Computed values

formula, space group, functional, result, measured
ordered Cd0.5Hg0.5S, "P-4m2, #115", PET-OMAD-S (machine-learned potential), lowest optical phonon at the zone centre (negative if imaginary) 33.43 cm⁻¹; mean linear thermal expansion coefficient at 300 K 2.945 10⁻⁶/K; mean Grüneisen parameter at 300 K 0.338; heat capacity at constant pressure at 300 K 46.74 J/(mol K); entropy at 298.15 K 81.02 J/(mol K), -
Na2Co5I12, P2/m, "PET-OMat, harmonic (on a structure that the potential relaxed and DFT didn't)", ratio of the lowest phonon gap's upper edge to its lower (1 if there is no gap) by a learned potential 1; zero-point energy by a learned potential 15.7 meV per atom; vibrational entropy at 298 K by a learned potential 967 J/(mol K); harmonic heat capacity at 298 K by a learned potential 466 J/(mol K), -
SrMg2Sb2, "P-3m1, #164", PET-OMAD-S (machine-learned potential), lowest optical phonon at the zone centre (negative if imaginary) 75.05 cm⁻¹; mean linear thermal expansion coefficient at 300 K 16.81 10⁻⁶/K; thermal expansion coefficient across the c axis at 300 K 9.162 10⁻⁶/K; thermal expansion coefficient along the c axis at 300 K 32.09 10⁻⁶/K; mean Grüneisen parameter at 300 K 1.430; heat capacity at constant pressure at 300 K 121.60 J/(mol K), -
L12 scandium trialuminide (ScAl3), "Pm-3m, #221", PBEsol, lowest optical phonon at the zone centre (negative if imaginary) 241.0 cm⁻¹; mean linear thermal expansion coefficient at 300 K 12.49 10⁻⁶/K; mean Grüneisen parameter at 300 K 1.563; heat capacity at constant pressure at 300 K 91.16 J/(mol K); entropy at 298.15 K 93.56 J/(mol K), "linear thermal expansion coefficient 16 10⁻⁶/K (polycrystal, 298 to 1173 K, push-rod dilatometry)"